crystal  space group  system  functional  remark  calculated energy gap [eV]  expt.
triclinic W3FeS4  P-1  -  HSE06 hybrid DFT  -  0.81  -
trigonal InB5AsSb5  P3m1  -  HSE06 hybrid DFT  doubtful  0.23  -
monoclinic Hf2IrPd  C2/m  -  r2SCAN meta-GGA  -  0.00  -
Na4Ce3HoS8  R-3m  -  HSE06 hybrid DFT  4f levels left out  2.80  -
cubic MnGe  P213  -  HSE06 hybrid DFT  -  0.00  band gap 0 eV (a metal, no gap)
C16H24Mn3N22O10  P-1  -  HSE06 hybrid DFT  -  2.50  -
BaB2HfO6  R-3  -  DFT-LDA  -  4.66  -
Cs3Ho3NpS8  R-3m  -  HSE06 hybrid DFT  4f levels left out  2.83  -
Ca3La3AlGa2Si3  C2  -  HSEsol  -  0.00  -
tetragonal Rb2CdGeSe4  I-4  sheared by +3% between the [100] and [001] axes  evGW0@r2SCAN  -  3.15  -
orthorhombic MgZnZr2Rh2  Imma  -  HSEsol  -  0.00  -
hexagonal ScHf  P-6m2  -  r2SCAN meta-GGA  -  0.00  -
tetragonal CaAg2Ge2  I4/mmm  lattice fixed to that of CaNi2Ge2  TM  -  0.00  -
rhombohedral Ti2Si5C5Sn2  R3m  -  rMS-RPBEl  -  0.00  -
rhombohedral Li8LuO6  R-3  -  HSE06 hybrid DFT  -  0.00  -
orthorhombic Rb2PdF3Br  Amm2  (110) surface, 3.6 Å thick film  HISS  doubtful: the cells may differ in a second way, such as a distortion that only some of them made, so their differences needn't come from the stated change  5.04  -
hexagonal Mn4GaC2P  P-6m2  -  r2SCAN meta-GGA  -  0.00  -
triclinic C10H18Br2N4S2Sn  P-1  at 0.5 gigapascals  r2SCAN meta-GGA  -  3.81  -
monoclinic BaSbSe2F  P21  -  DD-r2SCANH with spin-orbit coupling  -  2.15  -
monoclinic Mo3IrPt2  P2/m  (001) surface, 13.3 Å thick film  GGA-PBEsol  -  0.00  -
chalcopyrite ZnGeAs2  -  -  HSE06 with spin-orbit coupling  -  1.03  band gap 1.15 eV (chalcopyrite, at Γ)
monoclinic Zr4Sb2O11  C2/c  -  HSE06 hybrid DFT  -  2.88  -
triclinic CsKSb2SSe3  P1  -  HSE06 hybrid DFT  -  2.26  -
chalcopyrite BeSnAs2  I-42d  -  DD-r2SCANH with spin-orbit coupling  -  1.24  -